Simulation summary

r2SCAN-L predicts that Hf4Al (I4/m) has a volume of 20.9 Å³/atom.

r2SCAN+U predicts that Li2MgCr3(SO4)6 (P1) has a volume of 12.4 Å³/atom.

LAK gives CaAl2Si2-type BaCd2As2 (P-3m1) a volume of 29.3 Å³/atom.

PET-OMAD-S (machine-learned potential) predicts that Ag2Au6Sn (Immm) has a volume of 17.5 Å³/atom.

DFT-r2SCAN predicts that Ca6PtO8 (Fm-3m) has a volume of 14.0 Å³/atom.

TM predicts that Hf4InPC2 (P-6m2) has a volume of 16.1 Å³/atom.

r2SCAN+rVV10 predicts that C10H8O2 (P-1) has a volume of 8.6 Å³/atom. Experimentally, it has a volume of 9.95 Å³/atom (296 K, diffraction).

DFT-r2SCAN gives a disordered solid solution of InxB1−xN (x = 0.967) (P63mc) a volume of 15.2 Å³/atom.

DFT-r2SCAN gives AgGaAl4S8 (P-42m) a volume of 21.7 Å³/atom.

optB88-vdW predicts that SnSb (R3m) has a volume of 35.5 Å³/atom. In the lab, SnSb (Fm-3m) shows a volume of 28.79 Å³/atom (diffraction).

DFT-r2SCAN predicts that ZrMo2SiC4 (P3m1) has a volume of 12.9 Å³/atom.

DFT-r2SCAN predicts that scheelite calcium tungsten oxide has a volume of 13.1 Å³/atom. When CaWO4 (I41/a) is measured, the volume is 13.03 Å³/atom (diffraction).

DFT-PBEsol gives CaTe (calcium monotelluride) (Pm-3m) a volume of 29.0 Å³/atom. When CaTe (Fm-3m) is measured, the volume is 31.93 Å³/atom (diffraction).

DFT-r2SCAN gives YAgAu (P4/nmm) a volume of 21.2 Å³/atom.

PET-OMat-S (machine-learned potential) predicts that tetragonal zirconium oxide has a volume of 11.6 Å³/atom. In the lab, it shows a volume of 11.13 Å³/atom (diffraction).

PET-OMAD-S+D3(BJ) (machine-learned potential) gives Cd2As3I (C2/c) (ε_biax = -1% in the (010) plane) a volume of 24.6 Å³/atom. In the lab, unstrained Cd2As3I (C2/c) shows a volume of 26.35 Å³/atom (diffraction).

DFT-r2SCAN predicts that Li2PtO3 (lithium platinate) (C2/m) (ε_[100] = +2.25%, uniaxial) has a volume of 9.4 Å³/atom.

r2SCAN+rVV10 gives C14H8Br6 (P-1) a volume of 14.2 Å³/atom.

DFT-PBEsol predicts that Au3AlGa2Se6 (C2/m) has a volume of 23.1 Å³/atom.

DFT-PBEsol predicts that ordered In0.5Ga0.5P0.5As0.5 (R3m) (ε_biax = -3% in the (0001) plane) has a volume of 23.0 Å³/atom.

DFT-r2SCAN gives HfMoSb4 (Cm) a volume of 23.1 Å³/atom.

DFT-r2SCAN predicts that K3LuSb2O6 (P-3m1) has a volume of 18.3 Å³/atom.

mBEEF gives SrAgCu2 (R-3m) a volume of 22.0 Å³/atom.

HISS predicts that Ti3Sn (Pm-3m) has a volume of 17.8 Å³/atom.

DFT-PBEsol predicts that MgCu2In (Fm-3m) has a volume of 15.4 Å³/atom.

DFT-r2SCAN gives GeSi4 (C2/m) a volume of 20.6 Å³/atom.

r2SCAN+D3(BJ) gives RuS2 (ruthenium disulphide) (P63/mmc) a volume of 17.7 Å³/atom. In the lab, RuS2 (Pa-3) shows a volume of 14.72 Å³/atom (diffraction).

DFT-HSE06 gives Co2AlSi (Immm) a volume of 10.8 Å³/atom.

DFT-r2SCAN gives Nb2NiAl3 (P63/mmc) (ε_biax = +1.2% in the (10-10) plane) a volume of 15.0 Å³/atom.

mBEEF predicts that SnPtO4 (Cmmm) (+0.75% biaxial strain in the (100) plane) has a volume of 11.7 Å³/atom.

DFT-r2SCAN predicts that Sr2NF (strontium nitride fluoride) (Fd-3m) has a volume of 18.8 Å³/atom.

MACE-MPA-0 (machine-learned potential) gives Nb3Ru2Mo4 (P-3m1) a volume of 16.1 Å³/atom.